PBE predicts that Cu2LiPS4 (#31) has a computed lowest direct bandgap of 1.65 eV.
r2SCAN predicts that Rb2SrO4Ne (#122) has a computed lowest direct bandgap of 3.45 eV.
HSE06 predicts that ThOSe (#129) has a computed lowest direct bandgap of 1.54 eV, a mass density of 9.54 g/cm³ and an energy relative to the most stable decomposition products of -110 meV per atom. In experiments on it, the band gap is 1.65 eV (single crystal, single-crystal optical absorption) and the density is 9.61 g/cm³ (PbFCl type, directly measured density).
HSE06 gives SnIBr (#62) a computed lowest direct bandgap of 3.06 eV.
r2SCANh predicts that Be2CaN2 (#140) has a computed lowest direct bandgap of 3.74 eV, a mass density of 2.74 g/cm³ and an energy relative to the most stable decomposition products of -95 meV per atom.
HSE06 gives CuSiO2F2 (Cmcm) a computed lowest direct bandgap of 4.63 eV.
HSE06+D3 gives KNH2 (#11) a computed lowest direct bandgap of 3.79 eV, a mass density of 1.84 g/cm³ and an energy relative to the most stable decomposition products of -112 meV per atom. Measurements on it find a density of 1.62 g/cm³.
HSE06 predicts that ThCu2P2 (P-3m1) has a computed lowest direct bandgap of 0.98 eV.